Formula, Space group, Case, experiment, Theory, Remark, Result
SrRuCuGe2, I-4m2, -, -, DFT-r2SCAN, -, principal component of the electric field gradient at the strontium site -2.88 ×10²¹ V/m²; asymmetry parameter η of the Sr EFG tensor 0.00; absolute value of eQV_zz/h at the strontium nucleus 21.2 MHz; highest Sr NQR frequency 3.53 MHz; principal component of the electric field gradient at the ruthenium site -5.70 ×10²¹ V/m²; asymmetry parameter η of the Ru EFG tensor 0.00
Cr3AlC, Pm-3m, -, -, DFT-r2SCAN, -, density of states at the Fermi energy 0.39 per eV per atom
Ti3Mo2Pd, P4/mmm, -, -, DFT-r2SCAN, -, volume 16 Å3/atom
Ba5In4Te4S7, Imm2, -, -, r²SCAN and r²SCAN+rVV10, signs depend on the cell's orientation, ionic contribution to the electro-optic coefficient r23 -1.06 pm/V; ionic contribution to the electro-optic coefficient r42 -0.66 pm/V; ionic contribution to the electro-optic coefficient r33 0.19 pm/V; ionic contribution to the electro-optic coefficient r13 -0.53 pm/V; ionic contribution to the electro-optic coefficient r51 -0.45 pm/V
Cr3Rh13, Amm2, -, -, DFT-r2SCAN, -, first-neighbor distance r(Cr–Rh) 2.64 Å; shortest Rh–Rh distance 2.66 Å
K2CaV2O7, P-1, negative charge carriers (e⁻), -, r²SCAN + spin-orbit coupling, "The electrons are so heavy that they may hop rather than move in bands, which the calculation assumes", thermopower at 900 K for a doping level of 1e+18 cm⁻³ -828 μV/K; thermopower at 900 K for a doping level of 1e+19 cm⁻³ -629 μV/K; thermopower at 900 K for a doping level of 1e+20 cm⁻³ -430 μV/K; thermopower at 900 K for a doping level of 1e+21 cm⁻³ -231 μV/K
C2H20CuLi2N6O22P6, P-1, -, -, r²SCAN+U+rVV10, -, enthalpy of formation -1.4 eV/atom
La2BiN, P4/nmm, -, -, r²SCAN + spin-orbit coupling, "The undoped crystal's own electrons and holes change the coefficient by 10 μV/K or more up to 10²⁰ per cm³ at 300 K, up to 10²⁰ at 600 K and up to 10²¹ at 900 K, and the second set's often at heavier doping and lower temperature too. Those values, of which some even have their sign reversed, hang on the overlap, and on giving electrons and holes the same relaxation time. r2SCAN can close a real gap", ni(300 K) 9.2e+19 cm⁻³; ni(600 K) 1.4e+20 cm⁻³; ni(900 K) 2e+20 cm⁻³
MgMnF4, Cm, -, -, r²SCAN+U, -, hull distance 58 meV/atom; density 3.77 g cm⁻³
Bi3AsTe3, P21/m, -, -, r²SCAN+rVV10, -, volume 33 Å3/atom
MgAl2S4, R-3m, -, "MgAl2S4 (Pnma): optical gap 4.33 eV (at 13 K, by optical absorption, on a single crystal)", HSE06+D3, -, computed VBM–CBM gap 2.9 eV
Au2ZnSnS4, I-42m, -, -, vdW-DF3-opt2, -, volume 23 Å3/atom
3R-GaSe, -, -, -, HSE06 + spin-orbit coupling, -, intrinsic σ/τ at 900 K 0.00010 ×10¹⁸ per Ω m s
Y2MgNi2, Cmmm, -, -, DFT-r2SCAN, -, modulus of rigidity (G) 28.8 GPa; Young's modulus (Y) 75.3 GPa; Poisson's ratio (μ) 0.31; density 5.09 g cm⁻³; bulk modulus −V(∂P/∂V) 65.1 GPa; AU 0.57
AgBiOTe, P4/nmm, -, -, DFT-r2SCAN, -, enthalpy of formation -0.6 eV/atom
Mg5Ir3, Cmmm, -, -, DFT-r2SCAN, -, density of states at the Fermi energy 0.25 per eV per atom
Ba5Pt2O9, P321, -, -, DFT-r2SCAN, -, average frequency weighted by the Ba partial VDOS 102 cm⁻¹; average frequency weighted by the Pt partial VDOS 188 cm⁻¹; average frequency weighted by the O partial VDOS 377 cm⁻¹
Zr3ZnC2, P63/mmc, -, -, DFT-r2SCAN, -, Zr 4d partial density of states at the Fermi level per eV per Zr atom 0.54; Zn 3d partial density of states at the Fermi level per eV per Zn atom 0.012; C 2p partial density of states at the Fermi level per eV per C atom 0.10
Cu2P4S11, C2, -, -, DFT-r2SCAN, -, density 2.78 g cm⁻³; energy above the convex hull of competing phases 24 meV/atom; cohesive energy 3.41 eV/atom
Sm2O2Se(01-11) (P-3m1) covered by SrTl(110) (Pm-3m), -, -, -, r²SCAN+rVV10, -, smallest cross-interface atomic separation 2.44 Å; interfacial dipole 0.0873 eV
RuIr2ZnGa2Ge2, Pnna, -, -, DFT-r2SCAN, -, computed VBM–CBM gap 0.3 eV
SI2O6, C2/c, -, -, GW (G₀W₀@r²SCAN), -, computed direct band gap 3.92 eV; QP weight at the VBM 0.76; quasiparticle renormalization factor Z at the CBM 0.78; computed SOC-corrected band gap 3.68 eV; computed smallest direct gap including spin–orbit coupling (SOC) 3.82 eV
Ti2Al, Immm, -, -, DFT-HSE06, doubtful: it includes the strain energy of another functional's geometry, enthalpy of formation -0.3 eV/atom
ZnP2N4, I-4, -, -, DFT-HSE06, -, computed VBM–CBM gap 5.0 eV